Computed values

Task: estimate the r2SCAN+U result for F6MgRb2V [Fm-3m].
Answer: volume 14.0 Å3/atom

Task: estimate the LDA result for N2Zn3 [P-3m1].
Answer: volume 10.4 Å3/atom

Q: What does r²SCAN give for Ga5Ir2 [C2/c]?
A: The volume is 16.2 Å3/atom.

Q: What does r²SCAN give for Hf3Zn7Al2 [R-3m]?
A: The volume is 15.8 Å3/atom.

Q: What does r²SCAN give for O4SiZn2 [Pbca]?
A: The volume is 11.5 Å3/atom.
Experimentally, O4SiZn2 (R-3) has a volume of 12.46 Å³/atom (diffraction).

Q: What does r²SCAN give for GeLi2Te3 [Cm] (Imm2 site ordering)?
A: The volume is 30.4 Å3/atom.

Task: estimate the GFN1-xTB (tight binding) result for GaIn5P6 [P3m1].
Answer: volume 25.8 Å3/atom

Task: estimate the GGA-PBEsol result for chalcopyrite AlAs2Ga.
Answer: volume 22.8 Å3/atom

Q: What does r²SCAN give for O6PtTi2 [Cmmm]?
A: The volume is 10.6 Å3/atom.

Task: estimate the r2SCAN+rVV10 result for AgGaHg2S2Se2 [Cm].
Answer: volume 24.8 Å3/atom

Task: estimate the PET-MAD-S 1.6 (machine-learned potential) result for AlAs2B [R3m].
Answer: volume 18.2 Å3/atom

Q: What does LDA give for half-Heusler TiPtGe [F-43m] (at 6 GPa)?
A: The volume is 16.4 Å3/atom.